First-principles data

triclinic C₁₁H₉AuCl₃N (space group P1̄, No. 2) by DFT-HSE06 → calculated band gap Eg 2.62 eV
rhombohedral YFeB₂O₆ (space group R3̄, No. 148) by DFT-HSE06 (remark: not the ground state) → calculated band gap Eg 3.75 eV
tetragonal GeSe₂ (space group I4̄2d, No. 122) by GW (G0W0@r2SCAN) → calculated band gap Eg 2.91 eV; vs observed: GeSe2 (P21/c): band gap 2.74 eV (at an unstated temperature)
monoclinic CdGe₂Br₆ (space group C2/m, No. 12), on the lattice of PbGe2Br6 by DFT-HSE06 → calculated band gap Eg 3.25 eV
(112̄0) delafossite ScAgO₂ surface (space group R3̄m, No. 166), 6.4 Å film by DFT-HSE06 → calculated band gap Eg 3.58 eV; vs observed: bulk ScAgO2 (R-3m): optical gap 3.8 eV (powder, diffuse reflectance)
MnTi2S6 (space group C2/m) by DFT-HSE06 → calculated band gap Eg 0.60 eV
monoclinic Y₂Ge₂O₇ (space group C2/m, No. 12) by DFT-HSE06 → calculated band gap Eg 5.94 eV
orthorhombic Zn₆Te₅S (space group I222, No. 23) by DFT-HSE06 → calculated band gap Eg 1.37 eV
GaSnF4 (space group C2/m) by DFT-HSE06 → calculated band gap Eg 4.48 eV
monoclinic Na₉LuSi₄S₁₂ (space group C2, No. 5) by DFT-HSE06 → calculated band gap Eg 3.83 eV
tetragonal CuInGeS₄ (space group I4̄, No. 82) by DFT-HSE06 → calculated band gap Eg 2.32 eV
cubic BaPd₃Ti₄O₁₂ (space group I23, No. 197) by DFT-HSE06 → calculated band gap Eg 1.99 eV
GaAl3N4 (space group P-43m) by DD-RSH-CAM with spin-orbit coupling → calculated band gap Eg 5.47 eV; vs observed: Al0.75Ga0.25N (alloy, wurtzite, P63mc): band gap 5.25 eV (film, 300 K, deep-UV photoluminescence)
hexagonal K₅AuAs₂ (space group P6₃/mmc, No. 194) by DFT-HSE06 → calculated band gap Eg 1.06 eV
monoclinic C₂H₆N₃O₄PS (space group Cc, No. 9) by DFT-HSE06 → calculated band gap Eg 4.92 eV
tetragonal Ba₄Mo₃O₁₀ (space group I4/mmm, No. 139) by DFT-HSE06 → calculated band gap Eg 0.00 eV
Na2LiNpO4 (space group P2/m) by DFT-HSE06 → calculated band gap Eg 3.33 eV
cubic Cu₆GeMoS₈ (space group F4̄3m, No. 216) by DFT-r2SCAN → calculated band gap Eg 0.14 eV
orthorhombic Rb₃Cu₂MgF₉ (space group Cmcm, No. 63) by DFT-HSE06 → calculated band gap Eg 4.40 eV
ZrMn2O6 (space group P-31m), at 5 GPa by DFT-HSE06 (remark: not the ground state) → calculated band gap Eg 3.64 eV
orthorhombic SrPb₄Se₂S₃ (space group Immm, No. 71) by DFT-HSE06 → calculated band gap Eg 1.43 eV
orthorhombic CaUS₃ (space group Pnma, No. 62) by DFT-HSE06 → calculated band gap Eg 1.81 eV
tetragonal La₃Mn₂N₆ (space group I4/mmm, No. 139) by DFT-HSE06 → calculated band gap Eg 0.00 eV
orthorhombic K₂IrS₂ (space group Immm, No. 71) by DFT-HSE06 → calculated band gap Eg 0.00 eV